DFT results

Compound; Space group; Functional; Magnetic moment per atom [μ_B/atom]; experimental value
orthorhombic CeSi; Cmcm, No. 63; DFT-PBE; 0.00; CeSi (orthorhombic FeB-type, Pnma): saturation moment per atom = 0.875 μB (single crystal)
rhombohedral Sr2RhIr3; R-3m, No. 166; DFT-PBEsol; 0.00; -
YRu2Ga2; I4/mmm; DFT-r2SCAN; 0.00; -
Y2CoRuO6; P21/c; DFT-r2SCAN; 0.00; -